Simulation summary

Q: What does r2SCAN+rVV10 give for Pm-3m ScAl3 (100) on top of P42/nmc HfO2 (001) (remark: this method failed a lab check: work of separation)?
A: The work of separation is 1.41 J/m².

Q: What does HSE06 give for the As_i defect in CaAl2Si2-type BaCd2As2 (remark: further charges may be stable)?
A: The transition level above valence band (+3/+2) is 0.11 eV, the transition level below conduction band (+3/+2) is 0.87 eV, the transition level above valence band (+2/+1) is 0.11 eV, the transition level below conduction band (+2/+1) is 0.87 eV, the transition level above valence band (+1/-1) is 0.62 eV and the transition level below conduction band (+1/-1) is 0.36 eV.

Task: estimate the r2SCAN with HSE06 band edges result for the Mg_Be defect in Be2PN3 (Cmc21) (remark: further charges may be stable).
Answer: emission width at 300 K (electron capture at charge +1) 0.66 eV

Task: estimate the PBEsol result for Ca2SnSb2 (Immm).
Answer: density of states within about 0.2 eV of the Fermi level 0.367 states/eV per atom, shear modulus (Hill average) 25.43 GPa, Young's modulus (Hill average) 64.47 GPa, Poisson's ratio (Hill average) 0.268, longitudinal speed of sound in a polycrystal 3.942 km/s and transverse speed of sound in a polycrystal 2.220 km/s

Q: What does LAK give for La2MnZnN (P4/mmm) (remark: doubtful: it includes the strain energy of another functional's geometry)?
A: The formation energy is -0.73 eV per atom.

Q: What does MACE-MPA-0 (machine-learned potential) give for Ta4WRu (P4/mmm)?
A: The volume is 17.0 Å³ per atom.

Task: estimate the r2SCAN+D3(BJ)-ATM result for the As_O defect (2-fold site) in monoclinic ZnWO4 (1 in 16) (remark: doubtful: it includes the strain energy of another functional's geometry).
Answer: substitution energy 6.59 eV

Q: What does r2SCAN+rVV10 give for Rb4LaU3Te8 (R-3m)?
A: The energy above hull is 0.0 meV/atom, the cohesive energy is 4.22 eV/atom, the density is 5.84 g/cm³ and the formation energy with spin-orbit coupling is -1.342 eV/atom.

Q: What does r²SCAN give for Sr2IrZn7 (P-4m2)?
A: The volume is 19.5 Å³ per atom.

Task: estimate the r2SCAN+rVV10 result for C6H6AgNO4 (P21/c).
Answer: bulk modulus 27 GPa

Q: What does Boltzmann equation in PET-OMat, on a structure that the potential relaxed and DFT didn't give for SrV2O3 (P-3m1) (temperature: 300)?
A: The mean lattice thermal conductivity at 300 K by the Boltzmann equation in a learned potential is 10.18 W/(m K), the lattice thermal conductivity in its best direction at 300 K by the Boltzmann equation in a learned potential is 11.02 W/(m K), the lattice thermal conductivity in its worst direction at 300 K by the Boltzmann equation in a learned potential is 8.49 W/(m K), the ratio of the best direction's lattice thermal conductivity to the worst's at 300 K by the Boltzmann equation in a learned potential is 1.30, the mean lattice thermal conductivity with one isotope of each element at 300 K by the Boltzmann equation in a learned potential is 10.21 W/(m K) and the mean width of the phonons, as a share of their frequency, at 300 K by the Boltzmann equation in a learned potential is 1.72 %.

Q: What does r²SCAN give for SrCa2S3 (P-3m1)?
A: The highest phonon frequency is 333 cm-1, the highest longitudinal phonon frequency at gamma is 333 cm-1, the mean phonon frequency is 186 cm-1, the Debye temperature of the mean phonon frequency is 357 K, the widest phonon gap is 0 cm-1 and the zero point energy is 34.6 meV/atom.

Q: What does r2SCAN+rVV10 give for P63/mmc Tc(0001) on Fm-3m CoSi2(111)?
A: The work of separation is 4.17 J/m², the shortest distance across is 2.33 Å and the contact potential is -0.492 eV.

Q: What does HSE06+D3(BJ) give for β-O (R-3m)?
A: The calculated band gap is 4.43 eV.

Q: What does r²SCAN give for FeRuIr3 (C2/m)?
A: The mean Bader basin volume (Fe) is 10.0 Å³, the mean Bader basin volume (Ru) is 12.8 Å³ and the mean Bader basin volume (Ir) is 15.2 Å³.

Q: What does r2SCAN with HSE06 band edges give for InGaP2 (110) with a HfMo2 overlayer (remark: this method failed its lab check)?
A: The electron barrier is 0.78 eV and the hole barrier is 0.96 eV.

Q: What does PBEsol give for CaMgPN3 (Cm) (1 + 1 superlattice)?
A: The onset of strong absorption (10 per μm) is 4.043 eV, the reflectance at 589 nm is 15.41 %, the refractive index at 589 nm is 2.293, the extinction coefficient at 589 nm is 0.000, the refractive index at 193 nm is 2.543 and the extinction coefficient at 193 nm is 1.137.

Task: estimate the r2SCAN+rVV10 result for RbIrCl6 (R-3m).
Answer: Neel temperature 96 K, mean field temperature 133 K, Curie Weiss temperature -133 K, magnon bandwidth 34 meV, fastest magnon speed 20 km/s and slowest magnon speed 15 km/s

Q: What does r2SCAN+U give for sarcopside-type Co3(PO4)2 (P21/c)?
A: The bulk modulus is 104 GPa.
In the lab, it shows a bulk modulus of 75 GPa (farringtonite-type monoclinic, 300 K, high-pressure powder XRD).

Task: estimate the HSE06 + SOC result for Al0.125Ga0.875Sb/Al0.1875Ga0.8125Sb on GaSb(001).
Answer: electron barrier from the first layer into the second 0.0593 eV, hole barrier from the first layer into the second 0.0243 eV, calculated first layer's gap 0.716 eV and calculated second layer's gap 0.800 eV

Task: estimate the r²SCAN result for Pd3In2S2 (R-3m).
Answer: plasma frequency 2.51 eV, rms Fermi velocity 3.31 ×10⁵ m/s, resistivity times mean free path 31.2 ×10⁻¹⁶ Ω m², lowest plasma frequency 2.11 eV, highest plasma frequency 2.70 eV and resistivity times mean free path along best axis 27.7 ×10⁻¹⁶ Ω m²

Q: What does r2SCAN+rVV10 give for NiSc7I12 (R-3)?
A: The energy above hull is 0.0 meV/atom, the cohesive energy is 3.86 eV/atom, the density is 4.92 g/cm³ and the formation energy with spin-orbit coupling is -1.254 eV/atom.

Task: estimate the r²SCAN result for Mn2Ti7Nb2N9 (I4/mmm).
Answer: density 6.21 g/cm³, energy above competing phases 41 meV/atom, cohesive energy 6.35 eV/atom and states at Fermi level 0.41 per eV per atom

Q: What does PET-OMat-S (machine-learned potential) give for UIrSi2 (Immm)?
A: The formation energy is -0.65 eV per atom.

Task: estimate the HSE06 result for AgCu2 (P63/mmc).
Answer: lowest optical phonon at the zone centre (negative if imaginary) 44.67 cm⁻¹

Q: What does r²SCAN give for LaCrO4Br (C2/m)?
A: The electrons per atom (filled shells, La 5d) is 1.1, the band centre from the valence band top (filled shells, La 5d) is -3.73 eV, the electrons per atom (filled shells, La 4f) is 0.2, the band centre from the valence band top (filled shells, La 4f) is -2.82 eV, the electrons per atom (filled shells, Cr 3d) is 3.8 and the band centre from the valence band top (filled shells, Cr 3d) is -5.39 eV.

Task: estimate the r²SCAN result for Ti3NbRu4 (Pmmm).
Answer: colour CIELAB (L*) 81, colour CIELAB (a*) 1, colour CIELAB (b*) -4 and colour CIELAB (C*) 4

Task: estimate the r2SCAN with HSE06 band edges result for the F_O defect in BaSr4Au2O8 (I4/mmm).
Answer: zero phonon line (hole capture at charge -1) 1.60 eV

Task: estimate the r²SCAN result for Ta2Cr2C3 (C2/m).
Answer: shear modulus 156 GPa, Young's modulus 380 GPa, Poisson ratio 0.21, density 10.8 g/cm³, hydrostatic bulk modulus 218 GPa and universal anisotropy index 0.38

Task: estimate the HSE06 result for CaMg2Sb2 (P-3m1).
Answer: calculated least direct gap 2.05 eV, calculated band gap with spin-orbit coupling 1.15 eV, density 3.88 g/cm³ and energy above competing phases -95 meV/atom
In experiments on it, the density is 3.95 g/cm³ (Al2CaSi2 type, direct density measurement).

Task: estimate the r2SCAN+rVV10 with HSE06 band edges result for the Zn_Te defect in Zn3BeTe4 (I-42m).
Answer: transition level above valence band (+2/+1) 0.61 eV, transition level below conduction band (+2/+1) 2.17 eV, transition level above valence band (+1/0) 0.89 eV, transition level below conduction band (+1/0) 1.89 eV, transition level above valence band (0/-1) 1.46 eV and transition level below conduction band (0/-1) 1.33 eV

Q: What does r²SCAN give for HfZnIn2 (P4/mmm)?
A: The resistivity times mean free path along worst axis is 16.4 ×10⁻¹⁶ Ω m².